DFT results

According to r2SCAN+rVV10, Al₂Ba₅As₆ [Pbam] has a principal component of the electric field gradient at the aluminum site of 2.30 ×10²¹ V/m², an asymmetry parameter of the electric field gradient at Al of 0.08, a modulus of the aluminum nuclear quadrupole coupling e²Qq/h of 8.16 MHz and a highest Al NQR frequency of 2.44 MHz.
At the PBEsol level, TlSe-type thallium indium ditelluride (at 6 GPa) shows an average volume per atom of 27 A^3/atom. Experiment gives TlInTe2 (I4/mcm) at ambient pressure a volume of 32.38 Å³/atom (diffraction).
According to r2SCAN, Au₅CuSi [P4/mmm] has a minimum Au–Si interatomic distance of 2.55 Å, a nearest-neighbour Au–Au distance of 2.84 Å and a minimum Cu–Au interatomic distance of 2.84 Å.
At the r2SCAN+DMFT at 600 K with a fixed double counting level, Cr2Hg2C [P-3m1] (double counting: fixed, bands: r2scan, kelvin: 600) shows a magnetic-ion contribution to the states at the poorer edge of the DMFT gap (0 if there is no gap or a wide band sets it) of 0.00 %.
According to r2SCAN + SOC, Mg₂Ba₃Sb₄ [C2/m] (remark: The undoped crystal's own electrons and holes change the coefficient by 10 μV/K or more up to 10²⁰ per cm³ at 300 K, up to 10²⁰ at 600 K and up to 10²⁰ at 900 K, and the second set's often at heavier doping and lower temperature too. Those values, of which some even have their sign reversed, hang on the overlap, and on giving electrons and holes the same relaxation time. r2SCAN can close a real gap. HSE06 gives these bands no gap) has an undoped electrical conductivity over relaxation time along the best-conducting direction at 300 K of 15 ×10¹⁸ per Ω m s, an undoped electrical conductivity over relaxation time along the best-conducting direction at 600 K of 23 ×10¹⁸ per Ω m s, an undoped electrical conductivity over relaxation time along the best-conducting direction at 900 K of 30 ×10¹⁸ per Ω m s, an undoped electrical conductivity normalised by relaxation time τ (second principal axis, 300 K) of 11 ×10¹⁸ per Ω m s, an undoped electrical conductivity normalised by relaxation time τ (second principal axis, 600 K) of 15 ×10¹⁸ per Ω m s and an undoped electrical conductivity normalised by relaxation time τ (second principal axis, 900 K) of 19 ×10¹⁸ per Ω m s.
At the HSE06 level, NiCoGe₄ [R-3m] shows a lowest ω_opt(Γ) (< 0 if imaginary) of 78.57 cm⁻¹.
According to r2SCAN+rVV10 with HSE06 band edges, a Ni vacancy in O1-nickel dioxide (in equilibrium with the phases into which the crystal would decompose) (remark: further charges may be stable) has a formation energy in the +1 charge state with the Fermi level at the valence band maximum of 3.51 eV, a formation energy in the 0 charge state with the Fermi level at the valence band maximum of 4.62 eV, a formation energy in the -1 charge state with the Fermi level at the valence band maximum of 6.37 eV and a formation energy in the -2 charge state with the Fermi level at the valence band maximum of 8.51 eV.
According to r2SCAN, La12Co5Sb [Immm] has a plasma frequency of 1.83 eV, a Fermi-surface rms average of v_F of 2.10 ×10⁵ m/s, a λ × ρ_0 of 33.7 ×10⁻¹⁶ Ω m², a smallest intraband plasma frequency of 1.49 eV, a ħω_p (max) of 2.04 eV and a resistivity–mean free path product along the best axis of 27.3 ×10⁻¹⁶ Ω m².
At the PBEsol level, K2PdNiH6 [P-3m1] shows an elastic stiffness constant C33 of 184.7 GPa, an elastic stiffness constant C44 of 6.24 GPa and a ν (Hill average) of 0.284.
According to r2SCAN+rVV10, C₈H₄Br₆ [C2/c] has an E(VB) − E(VB−1) of 0.00 eV.
According to r2SCAN, PtSc₆Sb₂ [P-62m] (remark: metallic, and in good metals electrons carry most of the heat) has a K/G of 1.86, a longitudinal acoustic velocity of 4.94 km/s, a shear-wave speed c_s of 2.77 km/s, an average speed of sound of 3.08 km/s, a θ_D of 324 K and a minimum lattice contribution to the thermal conductivity of 0.73 W/m·K.
At the r2SCAN+rVV10 level, CdBa₂Br₆ [P2₁/c] shows an n-type DOS effective mass of 0.54 m_0, a CB effective density of states at 300 K of 9.9e+18 cm^-3, an energy separation to the next conduction band of 0.57 eV, a m_h of 5.1 m_0, a valence-band density-of-states effective mass of 7.1 m_0 and a N_v at 300 K of 4.7e+20 cm^-3.